Q: What does GGA-PBEsol give for BaYBS4 [C2/m]?
A: The lowest optical phonon frequency at Γ (imaginary shown as negative) is -37.54 cm-1, the average high-frequency dielectric constant is 6.104 and the directionally averaged long-wavelength refractive index is 2.471.

Q: What does r2SCAN + SOC give for the cesium copper technetium oxide CsCuTc2O8 [P-3]?
A: The spin splitting of the valence band is 0.00 meV, the valence-band spin-splitting coefficient α is 0.00 eV Å, the spin splitting of the conduction band is 0.00 meV and the conduction band spin splitting parameter αc is 0.00 eV Å.

Q: What does r²SCAN give for Cs2GeF6 [Fm-3m]?
A: The max. polar LO freq. is 618 cm-1.

Task: estimate the r²SCAN result for the lithium calcium platinum germanide LiCa2Pt4Ge3 [P-4m2].
Answer: Fermi-level density of states g(EF) in the presence of SOC 0.53 per eV per atom

Q: What does r2SCAN + SOC give for SrCaZnSb2 [Cmc21] (remark: The undoped crystal's own electrons and holes change the coefficient by 10 μV/K or more up to 10¹⁹ per cm³ at 600 K and up to 10¹⁹ at 900 K, and the second set's often at heavier doping and lower temperature too. Those values, of which some even have their sign reversed, hang on the gap, and on giving electrons and holes the same relaxation time. r2SCAN usually makes a gap too narrow. HSE06 gives these bands a gap of 0.42 eV)?
A: The intrinsic Seebeck coefficient at room temperature with DOS scattering is 61 μV/K, the intrinsic Seebeck coefficient at 600 K with DOS scattering is -11 μV/K and the intrinsic Seebeck coefficient at 900 K with DOS scattering is -38 μV/K.

Q: What does r²SCAN give for intermetallic V2RhGa [P4/mmm]?
A: The mean atomic volume is 14 Å^3/atom.

Q: What does r²SCAN give for the Ta3W/a-HfO2 interface (remark: a learned potential made the glass; this method failed a lab check: effective work function on HfO₂)?
A: The effective work function is 3.731 eV.

Task: estimate the r2SCAN with hybrid band edges result for amorphous Al0.5Ge0.5O1.27N0.32 on GaN (remark: a learned potential made the glass).
Answer: valence-band offset ΔEv (barrier for holes) 1.107 eV

Q: What does PET-MAD-S 1.6 (machine-learned potential) give for CdHg4S2Se3 [Imm2]?
A: The lowest optical phonon frequency at Γ (imaginary shown as negative) is 18.98 cm-1.

Q: What does GGA-PBEsol give for UAl2 [Fd-3m] (+1.6% uniaxial strain along [001])?
A: The density of electronic states g(E) within roughly 0.2 eV on either side of the Fermi level is 1.782 states/eV per atom, the spin polarization near EF is 37.49 %, the maximum spin magnetic moment on a single atom is 1.991 μ_B, the elastic strain energy is 2.911 meV per atom and the applied uniaxial stress (σ > 0 for tension) is 3.028 GPa.

Task: estimate the r²SCAN result for intermetallic Mg2ZrAu2Ga2 [R-3m].
Answer: mean atomic volume 19 Å^3/atom

Q: What does GGA-PBEsol give for KIF2 [P63/mmc] (-3% (10-10) biaxial strain)?
A: The mean atomic volume is 25 Å^3/atom.

Task: estimate the r2SCAN+rVV10 result for NaCa2YCl8 [P2/m].
Answer: magnitude of the Ca quadrupole coupling constant 0.790 MHz, highest nuclear quadrupole resonance frequency of calcium 0.168 MHz, electric field gradient Vzz at Y 3.40 ×10²¹ V/m² and electric field gradient asymmetry η at the yttrium nucleus 0.60

Q: What does HSE give for diffusion of the Y_{Al}-V_{Al} complex in corundum Al2O3 (charge state -3)?
A: The 3D migration barrier is 2.39 eV and the maximum saddle-point energy of jumps in which the solute moves is 2.39 eV.

Task: estimate the HSE result for Ge on Y's site in cubic Y2O3 [Ia-3].
Answer: E(1+/1-) - E_VBM 3.65 eV and E_CBM - E(1+/1-) 2.01 eV

Q: What does r2SCAN+U give for the actinium cobalt plutonium oxide Ac2CoPuO8 [P-1]?
A: The me* (DOS) is 1.4 m0, the effective DOS Nc (T = 300 K) is 4.4e+19 cm^-3, the energy offset of the next same-spin conduction band is 0.34 eV, the separation between Ec↑ and Ec↓ is 0.29 eV, the hole effective mass is 5.1 m0 and the density-of-states mass md* for holes is 4.1 m0.

Q: What does r²SCAN give for the (112) intermetallic YCoIn5 surface [P4/mmm] (outermost layer 2 In, subsurface YCoIn)?
A: The mean of the two principal surface stresses (tension positive) is 2.1 N/m.

Task: estimate the r²SCAN result for intermetallic La2Mg16Zn [R3m] (remark: metallic, and in good metals electrons carry most of the heat).
Answer: B/G 1.29, P-wave velocity VP 5.59 km/s, shear-wave speed cs 3.45 km/s, average sound velocity 3.81 km/s, Debye temperature TD 392 K and κL,min 0.83 W/(m K)

Q: What does r2SCAN+U and HSE06 give for MnCaGeO4 [Pnma]?
A: The frequency ω of the strongest infrared-active mode is 338 cm-1, the absolute infrared intensity of the most intense band is 572 km/mol, the combined IR intensity of all vibrational modes is 3810 km/mol and the max. polar LO freq. is 814 cm-1.

Task: estimate the r2SCAN+rVV10 result for Pm-3m SmRh(110) on R32 Ga7Te10(01-12).
Answer: shortest nearest-neighbor distance across the interface 2.40 Å and interfacial dipole -1.34 eV

Task: estimate the r2SCAN+rVV10 result for a TiSi2(010) (Cmcm)/Pd4Se(001) (P-421c) stack.
Answer: work of separation (WoS) 3.95 J/m², shortest nearest-neighbor distance across the interface 2.26 Å and contact potential difference -0.523 eV

Task: estimate the r²SCAN result for a (110) slab of hafnium zirconium germanide HfZr2Ge [P42/n].
Answer: electron work function 3.5 eV

Q: What does PET-OMAD-S (machine-learned potential) give for the scandium silver oxide ScAgO2 [P63/mmc] (under 12 GPa pressure)?
A: The lowest optical phonon frequency at Γ (imaginary shown as negative) is -37.88 cm-1.

Task: estimate the r2SCAN+U+rVV10 result for BiFeO3 [R-3].
Answer: compression modulus 51 GPa
As measured, BiFeO3 (R3c) has a bulk modulus of 100 GPa (powder, synchrotron XRD in a diamond anvil cell at room temperature).